Simulation summary

Crystal; Space group; Method; Remark; Result; experiment
chalcopyrite CuFeS2; -; DFT-r2SCAN; -; V/N 18.0 A^3/atom; volume = 18.22 Å³/atom (diffraction)
AsCuO4Tl2; P21/c, #14; r²SCAN+U; -; K_0 25 GPa; -
K4P2Zn; R-3m, #166; r²SCAN + spin-orbit coupling; The undoped crystal's own electrons and holes change the coefficient by 10 μV/K or more up to 10¹⁸ per cm³ at 900 K, and the second set's often at heavier doping and lower temperature too. Those values hang on the gap, and on giving electrons and holes the same relaxation time. r2SCAN usually makes a gap too narrow. HSE06 gives these bands a gap of 1.69 eV; intrinsic Seebeck coefficient at 900 K with DOS scattering -712 uV/K; -
Cd15NaO16; Im-3m, #229; DFT-PBEsol; -; D(E) averaged from about 0.4 eV below to about 0.4 eV above E_F 0.439 states/eV per atom; -
CuIn; P6/mmm, #191; DFT-r2SCAN; -; "C11 142 GPa; C12 80.5 GPa; C13 48.4 GPa; C33 159 GPa; C44 35.9 GPa"; -
AlMn8Nb3; Cm, #8; DFT-r2SCAN; -; "bare plasma frequency ω_pl 1.47 eV; root-mean-square Fermi velocity 1.30 ×10⁵ m/s; ρλ 32.9 ×10⁻¹⁶ Ω m²; minimum unscreened plasma frequency 0.91 eV; largest principal value of ω_p 2.06 eV; ρλ product along the best axis 18.2 ×10⁻¹⁶ Ω m²"; -
C18H22N4O8; P-1; r²SCAN+rVV10; -; "carbon 2p occupation number per atom 2.6; carbon 2p band centre (filled states only, valence band top at zero) -5.16 eV; hydrogen 1s occupation number per atom 0.6; hydrogen 1s band centre (filled states only, valence band top at zero) -6.85 eV; oxygen 2p occupation number per atom 4.7; oxygen 2p band centre (filled states only, valence band top at zero) -4.00 eV"; -
AuSn; Cmcm; DFT-r2SCAN; -; "mean Au Bader volume 23.5 Å3; mean Sn Bader volume 20.8 Å3"; -